Computed values

crystal; symmetry; method; result; experiment
KAsSe2; #9; RPBE; V/N 38.5 Å3/atom; KAsSe2 (P1): volume 30.79 Å³/atom (diffraction)
SrMgB2O5; #14; r²SCAN; "electronic contribution to the dielectric constant 2.76; ionic dielectric constant ε_ion 5.17; index of refraction (n) 1.66; linear birefringence 0.080; below-bandgap Fresnel reflectance 0.062; optical polarizability 8.95 Å³ per formula unit"; -
Ac5Np2O12; #1; r²SCAN+U; "mean net atomic charge of Ac from Bader analysis 2.27 e; mean net atomic charge of Np from Bader analysis 2.52 e; mean net atomic charge of O from Bader analysis -1.37 e"; -
B2AsP; Pmc21; MGGAC; hole effective mass (harmonic mean over directions) 0.325 m_e; -